Computed values

compound; space group; system; method; remark; result; expt.
Cr3VS6; #146; -; r2SCAN meta-GGA; -; magnetization M 1.1 μB/atom; V0.25Cr0.75S1.5 (alloy, R-3): saturation moment per atom = 0.092 μB (5 K, SQUID)
Ti2Pd3; Cmcm; -; r2SCAN meta-GGA; -; magnetization M 0.0 μB/atom; -
ilmenite-type NaNbO3; R-3; -; r²SCAN+rVV10; -; "mass per unit volume 4.32 g/cc; energy above the convex hull of competing phases 9 meV atom⁻¹; cohesion energy 6.06 eV per atom"; NaNbO3 (natroniobite): density = 4.4 g/cm³ (natural mineral)
CuPt-ordered GaAlAs2; R3m; -; HSE06 hybrid DFT; -; calculated minimum vertical gap between the valence and conduction bands 1.72 eV; -
ZnAl2Se4; #82; -; PET-OMAD-S (machine-learned potential); without LO-TO splitting; highest-frequency Γ mode without LO–TO splitting 374 1/cm; -
zinc-blende CdTe; F-43m; -1.5% biaxial strain in the (110) plane; PET-OMAD-S (machine-learned potential); -; average volume per atom 34 A^3/atom; unstrained CdTe (F-43m): volume = 34.01 Å³/atom (diffraction)
half-Heusler HfNiSi; -; under 8 GPa pressure; DFT (PBE); -; lowest zone-center optical phonon frequency (negative if imaginary) 254.5 1/cm; -
Li2PtIn; #216; -; PET-OMAD-S (machine-learned potential); -; compression modulus 78 GPa; -
Fe2NiPd4Au; #123; -; r2SCAN meta-GGA; the magnetic order is undecided; "largest atomic magnetic moment 3.51 Bohr magnetons; magnetic polarization J 0.93 T; spin polarization ratio at the Fermi energy (absolute value) 58 %; E(lowest non-FM order) − E(FM) 1 meV per magnetic atom"; -
Cs2SrScBr6; #187; -; r²SCAN+rVV10; -; "mass per unit volume 4.03 g/cc; energy above the convex hull of competing phases 42 meV atom⁻¹; cohesion energy 3.74 eV per atom"; -
spinel MgGa2O4; Fd-3m; -; a calculation of effective masses (r²SCAN on HSE06's structure, without spin-orbit coupling); -; "mh* along the lightest direction 3.05 m₀; maximum eigenvalue of the hole effective-mass tensor 3.05 m₀; energy separation to the next band at the valence band maximum 0.00 eV; minimum interband spacing to the next-higher band over near-edge electron states 2.80 eV; closest approach in energy of the top valence band to the next lower band around the VBM 0.00 eV"; -
cubic antiperovskite Ca3NSb; -; -1% equibiaxial strain in (111); DFT (PBEsol); doubtful: the gap is so narrow that the bands may be inverted; electron band mass 0.12 m₀; -
BaAu2S8O28; #5; -; r²SCAN+rVV10; -; E_f -1.3 eV per atom; -
Mn2Co2N; #123; transition: Curie; r²SCAN disordered spins; -; mean-field Curie temperature from disordered local moments 1242 K; -
TaBe2B2; I4/mmm; -; derived from VASP (r²SCAN) and from harmonic phonons (PBEsol); -; harmonic volumetric lattice heat capacity CV/V at 298 K (PBEsol) 3.09 MJ/(m³·K); -
InBNP; #156; -; PET-OMAD-S (machine-learned potential); -; "shear modulus (VRH average) 65.22 GPa; VRH Young's modulus 167.9 GPa; elastic modulus C11 229.3 GPa; elastic modulus C12 72.78 GPa; elastic modulus C13 66.32 GPa; elastic modulus C33 325.0 GPa"; -
KLaTi2O6; #123; -; derived from G0W0 with the Bethe-Salpeter equation (from r²SCAN); -; calculated absolute difference between the optical band gap and 3.9 eV 0.62 eV; -
hcp La; P63/mmc; -; r2SCAN meta-GGA; -; ρλ figure of merit for c-axis transport 7.002 10⁻¹⁶ Ω m²; -
Ba2AuAlGe2; #51; -; DFT (PBE); -; "mass per unit volume 6.16 g/cc; cohesion energy 3.54 eV per atom; density of states at the Fermi energy 0.43 per eV per atom"; -
Lu3BeSiAsS6; #173; -; r²SCANh; -; E_f -1.6 eV per atom; -
Ta6Cu5Al5Si2; C2/m; -; DFT (PBE); -; "mass per unit volume 10.20 g/cc; cohesion energy 5.50 eV per atom; density of states at the Fermi energy 0.40 per eV per atom"; -
Na3AgBr4; #221; -; r²SCAN+rVV10; -; ε(0) 8; -
KBiS2; R-3m; -; DFT (PBEsol); -; "lattice parameter a 4.091 Å; c lattice constant 22.01 Å; mass per unit volume 4.875 g/cc; average nearest-neighbor distance ⟨dNN⟩ 2.917 Å"; a = 4.12, c = 22.09 Å (single crystal, single-crystal X-ray diffraction)
NbW3; #123; -; r2SCAN meta-GGA; -; "DOS within ~0.2 eV of EF 0.355 states/eV per atom; average vF 8.070 10⁵ m/s; shear modulus (VRH average) 126.0 GPa; VRH Young's modulus 328.9 GPa; elastic modulus C11 443.6 GPa; elastic modulus C12 223.2 GPa"; -